Simulation summary

vdW-DF3-opt2 run on Cu2SiSe3 (Cmc21) finished: ΔH_f = -0.2 eV/atom
r²SCAN+rVV10 run on Ba₆Zn₂Ga (Fmmm) finished: layer exfoliation energy = 38.1 meV/Å², exfoliation energy E_exf = 215 meV atom⁻¹, monolayer density of states at the Fermi level = 0.59 per eV per atom, single-layer work function Φ = 2.81 eV, vertical distance between the top and bottom atoms of a layer = 3.77 Å
HSE06 + spin-orbit coupling run on titanium disulphide (P6₃mc), p-type conduction finished: Seebeck coefficient α for a doping density of 1e+18/cm³ at 900 K = 178 uV/K, Seebeck coefficient α for a doping density of 1e+19/cm³ at 900 K = 349 uV/K, Seebeck coefficient α for a doping density of 1e+20/cm³ at 900 K = 232 uV/K, Seebeck coefficient α for a doping density of 1e+21/cm³ at 900 K = 94 uV/K
r²SCAN+rVV10 with HSE06 band edges run on I222 Ag2BaSnSe4(001) on I-4 ZnGa2S4(100) finished: valence band discontinuity ΔE_v (positive if higher in Ag₂BaSnSe₄) = 3.11 eV, conduction band discontinuity ΔE_c (positive if higher in Ag₂BaSnSe₄) = 0.41 eV
GGA-PBEsol run on RbAlTe2 (I4/mcm) finished: ΔH_f = -0.8 eV/atom
r²SCAN run on Zr₅Mn₇ (P1̄) finished: plasma frequency = 1.35 eV, rms Fermi velocity ⟨v_F²⟩^(1/2) = 1.18 ×10⁵ m/s, ρ·λ = 34.2 ×10⁻¹⁶ Ω m², lowest plasma frequency ω_p = 1.27 eV, largest principal plasma frequency = 1.40 eV, resistivity–mean free path product along the best axis = 31.8 ×10⁻¹⁶ Ω m²
r²SCAN shifted to the HSE06 gap run on LaTiF₇ (P2₁/c) finished: refractive index for 589 nm light polarised parallel to the b-axis = 1.55, RI at 589 nm (14° from the c axis) = 1.56, refractive index at 589 nm in a direction 15° from the a axis = 1.57
MACE-MPA-0 (machine-learned potential) run on niobium disilicide (Cmcm) finished: V/N = 15 Å^3/atom; vs measured: NbSi2 (P6222): volume 14.60 Å³/atom (diffraction)
EAM (force field) run on PtPd₄Cu₃ (Pmmm) finished: Hill-averaged shear modulus G_H = 52.19 GPa, Young's modulus E in the Hill approximation = 141.6 GPa, Hill-averaged Poisson ratio = 0.357, longitudinal sound velocity v_l (polycrystalline) = 4.358 km s⁻¹, S-wave velocity of the polycrystalline material = 2.058 km s⁻¹, θ_D from the mean sound velocity = 288.4 K
GGA-PBEsol run on Ga₄GeSb₂Te (I4̄2m), Cd_{Ga}, on 1 of 16 sublattice sites finished: calculated HOMO-LUMO energy gap ΔE_HL = 0.000 eV
r²SCAN run on BaB₂PbO₆ (R3̄), biaxially strained by +3% in the (101̄0) plane finished: frequency of the lowest Γ-point optical mode (negative values denote imaginary frequencies) = 70.59 cm⁻¹, average ε_∞ = 3.591, long-wavelength index of refraction (isotropic average) = 1.895
r²SCAN+U run on NaMnMoF6 (P-31c) finished: electron band mass = 0.58 mₑ